1. 2H-Ag, biaxially strained by +1% in the (0001) plane: r2SCAN minimum optical phonon frequency ω_min at the Γ point (imaginary modes negative) 70.57 cm⁻¹
2. CdBi2O6 (P-31m): PET-OMat-S (machine-learned potential) cell volume per atom 15 Å3/atom; vs experiment: CdBi2O6 (P321): volume 13.93 Å³/atom (diffraction)
3. F3Mn (C2/c), start: HSE06: G0W0 from HSE06 QP energy gap Eg from HSE06-based G0W0 4.11 eV, minimum spin-conserving direct band gap (HSE06+G0W0) 4.11 eV, CBM exchange splitting (G0W0, HSE06 starting point) 2.38 eV, valence band edge spin splitting (HSE06+G0W0) 3.32 eV
4. Ge2TeI2 (R3m): vdW-DF-cx cell volume per atom 32 Å3/atom
5. IrMoTaW (F-43m): WC electronic DOS in a window of about ±0.2 eV centered on the Fermi energy 1.016 states/eV per atom, mean Fermi velocity ⟨vF⟩ 3.662 10⁵ m/s
6. Al2NiRh (P4/mmm): PET-OMat-S (machine-learned potential) (remark: without LO-TO splitting) highest-frequency Γ mode without LO–TO splitting 386 cm⁻¹
7. Br2NbSe2 (C2/m): r2SCAN me* 0.75 m_0
8. BaCuFeLaO5 (Pmmm): r²SCAN+U largest atomic magnetic moment 3.74 μ_B, saturation magnetization 0.00 T, E(lowest non-FM order) − E(FM) -49 meV per magnetic atom
9. Al3AsSb2 (P3m1), -1.5% uniaxial strain along [0001]: GW (G0W0 from LDA) computed Eg 0.8 eV
10. 3R-NbS2, isolated sheet, 3L: optB88-vdW cleavage energy Ecl 0.5 J m⁻²
11. Al2N3Sc (P3m1), +2% axial strain in the [0001] direction: GLLB-SC computed Eg 5.2 eV
12. AuLuSe2 (P2/c): HSE06 computed Eg^dir 2.36 eV
13. MnO6SbSr2 (I4/mmm): r2SCAN calculated density 5.97 g cm⁻³, formation energy ΔEcp relative to the most competing phases 12 meV per atom, cohesive energy 5.11 eV/atom
14. zinc-blende SZn (F-43m): PBEsol K0 79 GPa; vs experiment: bulk modulus 76.5 GPa (sphalerite)
15. AlBNP (P3m1), at 2 gigapascals: PBEsol minimum optical phonon frequency ω_min at the Γ point (imaginary modes negative) 176.1 cm⁻¹, directionally averaged lattice thermal conductivity κL at 300 K 203.6 W/(m·K), κL (⊥ c, 300 K) 242.3 W/(m·K), κL along the c axis at 300 K 126.3 W/(m·K), κl,avg (300 K, no isotope scattering) 208.3 W/(m·K)
16. MoN2Zr (P-6m2): SevenNet-l3i5 (machine-learned potential) K0 305 GPa
17. LiOs4V3 (Im-3m): r2SCAN calculated density 14.52 g cm⁻³, cohesive energy 6.24 eV/atom, Fermi-level density of states 0.415 per eV per atom
18. Ba2H3N3Sr (I4mm): r2SCAN calculated density 4.58 g cm⁻³, formation energy ΔEcp relative to the most competing phases 21 meV per atom, cohesive energy 3.77 eV/atom
19. CTaV (P3m1): PBEsol stiffness matrix element C13 131.2 GPa, stiffness matrix element C33 475.4 GPa, stiffness matrix element C44 98.49 GPa, Drude ħω_p (rms average over x, y and z) 2.579 eV, bare in-plane plasma frequency ωp,ab 2.515 eV, c-axis Drude plasma frequency 2.703 eV
20. Ge2HoPt2 (P4/nmm): PBE shear modulus G 17 GPa, Young's modulus (Y) 49 GPa
21. MgMoO6Ra2 (R-3m): r²SCAN+rVV10 formation energy from the elements -2.8 eV/atom
22. Pt5Ti3 (Ibam): r²SCAN, from the optical spectrum Drude plasma frequency 2.59 eV
23. CuNbO3 (R3c): r2SCAN effective hole mass mh* along the direction of largest mass 5.14 m_0, vertical energy spacing from the valence band edge to the next band below 0.20 eV, minimum CB to CB+1 separation ΔE_min around the CBM 0.67 eV, smallest energy separation to the next band among states near the valence band maximum 0.00 eV, conduction-band complexity factor 5.7
24. GeN2SW (P3m1): r2SCAN cell volume per atom 14 Å3/atom